Calculated properties

Sc₃GaTe₂ (C2/m, monoclinic) was studied in r²SCAN, where its G-modulus equals 38.0 GPa, its elastic modulus equals 95.1 GPa, its negative ratio of transverse to axial strain equals 0.25, its ρ equals 5.24 g/cm^3, its B equals 64.2 GPa and its elastic anisotropy index Aᵁ equals 0.71.
In₂AlP₃ (I4̄m2, tetragonal) was studied in r2SCAN+rVV10, where its G-modulus equals 39 GPa and its elastic modulus equals 99 GPa.
SrPb₂Cd₂S₃F₄ (C2, monoclinic) was studied in r²SCAN, where its G-modulus equals 22 GPa and its elastic modulus equals 57 GPa.
SrHgPb (P6₃mc, hexagonal) was studied in r2SCAN+rVV10, where its G-modulus equals 25 GPa and its elastic modulus equals 63 GPa.
Within r²SCAN, LaScSi (P4/nmm, tetragonal) is found to have a G-modulus of 39.9 GPa, an elastic modulus of 99.3 GPa, a negative ratio of transverse to axial strain of 0.24, a ρ of 4.59 g/cm^3, a B of 64.7 GPa and an elastic anisotropy index Aᵁ of 0.07.
Ag2Ga (P-62m) was studied in r²SCAN, where its G-modulus equals 27.7 GPa, its elastic modulus equals 76.0 GPa, its negative ratio of transverse to axial strain equals 0.37, its ρ equals 9.42 g/cm^3, its B equals 97.4 GPa and its elastic anisotropy index Aᵁ equals 0.38.
Sc₅GaTe₄ (R3̄m, rhombohedral) was studied in r2SCAN+rVV10, where its G-modulus equals 33 GPa and its elastic modulus equals 84 GPa.
Y₃Si₂ (P4/mbm, tetragonal) was studied in r2SCAN+rVV10, where its G-modulus equals 58 GPa and its elastic modulus equals 141 GPa.
Within r²SCAN, Ca₄SbPO (I4mm, tetragonal) is found to have a G-modulus of 40.0 GPa, an elastic modulus of 96.8 GPa, a negative ratio of transverse to axial strain of 0.21, a ρ of 3.27 g/cm^3, a B of 55.4 GPa and an elastic anisotropy index Aᵁ of 0.05.
Ca₅Si₂O₈(CO₃) (P2₁/c, monoclinic) was studied in r²SCAN, where its G-modulus equals 49.8 GPa, its elastic modulus equals 125 GPa, its negative ratio of transverse to axial strain equals 0.25, its ρ equals 3.05 g/cm^3, its B equals 83.5 GPa and its elastic anisotropy index Aᵁ equals 0.28. As measured, it has a density of 3 g/cm³ (paraspurrite, single crystal, measured specific gravity).
Within r2SCAN+rVV10, Ca₄Sb₂N (I4/mmm, tetragonal) is found to have a G-modulus of 27.8 GPa, an elastic modulus of 71.0 GPa, a negative ratio of transverse to axial strain of 0.27, a ρ of 3.85 g/cm^3, a B of 52.4 GPa and an elastic anisotropy index Aᵁ of 0.75.
SrMg₈Zn₄ (I4/mmm, tetragonal) was studied in r²SCAN, where its G-modulus equals 31.8 GPa, its elastic modulus equals 77.4 GPa, its negative ratio of transverse to axial strain equals 0.22, its ρ equals 3.35 g/cm^3, its B equals 45.9 GPa and its elastic anisotropy index Aᵁ equals 0.17.
Within r²SCAN, cubanite (CuFe₂S₃) (Pnma, orthorhombic) is found to have a G-modulus of 25.4 GPa, an elastic modulus of 67.9 GPa, a negative ratio of transverse to axial strain of 0.34, a ρ of 4.09 g/cm^3, a B of 70.1 GPa and an elastic anisotropy index Aᵁ of 0.18. Experiment gives CuFe2S3 (Pnma) a density of 4.076 g/cm³ (cubanite, 298 K, calculated from X-ray cell) and a bulk modulus of 64 GPa (orthorhombic cubanite, powder, 300 K, XRD volume compression).
Within r2SCAN+rVV10, TaS2 (R-3m) is found to have a G-modulus of 27.8 GPa, an elastic modulus of 70.0 GPa, a negative ratio of transverse to axial strain of 0.26, a ρ of 6.83 g/cm^3, a B of 38.9 GPa and an elastic anisotropy index Aᵁ of 8.3. Measurements on TaS2 (phase not stated) find a density of 6.86 g/cm³.
Within r²SCAN, Sc₆CoRu₅ (Immm, orthorhombic) is found to have a G-modulus of 56.8 GPa, an elastic modulus of 150 GPa, a negative ratio of transverse to axial strain of 0.32, a ρ of 7.12 g/cm^3, a B of 137 GPa and an elastic anisotropy index Aᵁ of 0.45.
Within r²SCAN, B₂S₃ (C2, monoclinic) is found to have a G-modulus of 1 GPa and an elastic modulus of 3 GPa.
Within r²SCAN, BiIn2WO8 (Cmmm) is found to have a G-modulus of 72.7 GPa, an elastic modulus of 191 GPa, a negative ratio of transverse to axial strain of 0.31, a ρ of 7.99 g/cm^3, a B of 164 GPa and an elastic anisotropy index Aᵁ of 1.9.
Within r²SCAN, Mg₃Ga₈ (C2/m, monoclinic) is found to have a G-modulus of 15.3 GPa, an elastic modulus of 42.2 GPa, a negative ratio of transverse to axial strain of 0.38, a ρ of 5.20 g/cm^3, a B of 57.4 GPa and an elastic anisotropy index Aᵁ of 0.98.
Within r2SCAN+rVV10, Ag₂MgAlSe₄ (I4̄, tetragonal) is found to have a G-modulus of 9.5 GPa, an elastic modulus of 27.0 GPa, a negative ratio of transverse to axial strain of 0.42, a ρ of 4.81 g/cm^3, a B of 55.7 GPa and an elastic anisotropy index Aᵁ of 1.6.
Within r²SCAN, Sr₂HfS₄ (Pbca, orthorhombic) is found to have a G-modulus of 23 GPa and an elastic modulus of 62 GPa.
Within r2SCAN+rVV10, C₁₆H₂₈N₂O₄ (P1̄, triclinic) is found to have a G-modulus of 5.1 GPa, an elastic modulus of 13.5 GPa, a negative ratio of transverse to axial strain of 0.32, a ρ of 1.30 g/cm^3, a B of 12.0 GPa and an elastic anisotropy index Aᵁ of 4.3.
Within r²SCAN, Pr5Sn3 (I4/mcm) is found to have a G-modulus of 21.5 GPa, an elastic modulus of 56.7 GPa, a negative ratio of transverse to axial strain of 0.32, a ρ of 6.90 g/cm^3, a B of 49.9 GPa and an elastic anisotropy index Aᵁ of 1.5.
Within r²SCAN, Ir₅Ge₇ (I4mm, tetragonal) is found to have a G-modulus of 66.9 GPa, an elastic modulus of 179 GPa, a negative ratio of transverse to axial strain of 0.34, a ρ of 12.3 g/cm^3, a B of 187 GPa and an elastic anisotropy index Aᵁ of 0.76.
Gd₆MoO₁₂ (R3̄, rhombohedral) was studied in r²SCAN, where its G-modulus equals 66.7 GPa, its elastic modulus equals 174 GPa, its negative ratio of transverse to axial strain equals 0.31, its ρ equals 7.65 g/cm^3, its B equals 149 GPa and its elastic anisotropy index Aᵁ equals 0.11.